PBEsol gives chalcopyrite BeSiN<sub>2</sub> (I-42d, No. 122) (+2% equibiaxial strain in (110)) (remark: without LO-TO splitting) a highest zone-center phonon frequency of 857 cm-1. In experiments on CdS (F-43m), the highest zone-centre phonon is 246 cm⁻¹ (film, 4.1 nm, 100 K, in situ resonant Raman). HSE06 gives rock salt CdS (-0.5% equibiaxial strain in (110)) (remark: without LO-TO splitting) a highest zone-center phonon frequency of 138 cm-1. PET-MAD-S 1.6 (machine-learned potential) predicts that Ba4Ag2AsP (P2/m) (remark: without LO-TO splitting) has a highest zone-center phonon frequency of 200 cm-1. PBEsol gives Sc<sub>2</sub>MgSiN<sub>4</sub> (I-42m, No. 121) (lattice parameters set to MgGa<sub>2</sub>SiN<sub>4</sub> values) (remark: without LO-TO splitting) a highest zone-center phonon frequency of 862 cm-1. MACE-MPA-0 (machine-learned potential) predicts that Al<sub>2</sub>ZnCu<sub>3</sub> (Imma, No. 74) (remark: without LO-TO splitting) has a highest zone-center phonon frequency of 310 cm-1. r2SCAN gives RuBiS (P2<sub>1</sub>/c, No. 14) (remark: without LO-TO splitting) a highest zone-center phonon frequency of 397 cm-1. In the lab, InAs (F-43m) shows a highest zone-centre phonon of 216.3 cm⁻¹ (Raman line scan). HISS predicts that B1 InAs (remark: without LO-TO splitting) has a highest zone-center phonon frequency of 107 cm-1. Experiment gives TiMgO3 (R-3) a highest zone-centre phonon of 714 cm⁻¹ (powder, 293 K, Raman spectroscopy). PBE+D3 gives geikielite (TiMgO<sub>3</sub>) (R-3, No. 148) (remark: without LO-TO splitting) a highest zone-center phonon frequency of 705 cm-1. r²SCAN+D3(BJ) gives Cs2SrOsO6 (Fm-3m) (remark: without LO-TO splitting) a highest zone-center phonon frequency of 828 cm-1. PBEsol predicts that Ga<sub>2</sub>In<sub>2</sub>PSb<sub>3</sub> (P3m1, No. 156) (remark: without LO-TO splitting) has a highest zone-center phonon frequency of 303 cm-1. PBEsol predicts that Hg<sub>2</sub>CdMgSe<sub>4</sub> (I-42m, No. 121) (remark: without LO-TO splitting) has a highest zone-center phonon frequency of 271 cm-1. MACE-MPA-0 (machine-learned potential) predicts that PdPtSi<sub>2</sub> (P2<sub>1</sub>/m, No. 11) (remark: without LO-TO splitting) has a highest zone-center phonon frequency of 349 cm-1. PET-OMAD-S (machine-learned potential) gives Mo<sub>2</sub>TaTi (Fm-3m, No. 225) (remark: without LO-TO splitting) a highest zone-center phonon frequency of 266 cm-1. In the lab, MgO2H2 (P-3m1) shows a highest zone-centre phonon of 3696 cm⁻¹ (brucite, powder, FTIR). optB88-vdW gives brucite MgO<sub>2</sub>H<sub>2</sub> (P-3m1, No. 164) (remark: without LO-TO splitting) a highest zone-center phonon frequency of 3677 cm-1. PET-OMat-S (machine-learned potential) predicts that NiRu<sub>6</sub>Fe<sub>2</sub>Sc<sub>3</sub> (R-3m, No. 166) (remark: without LO-TO splitting) has a highest zone-center phonon frequency of 310 cm-1. PBEsol predicts that Al<sub>2</sub>In<sub>3</sub>P<sub>3</sub>Sb<sub>2</sub> (R3m, No. 160) (applied [11-20]–[0001] shear of +1.5%) (remark: without LO-TO splitting) has a highest zone-center phonon frequency of 421 cm-1.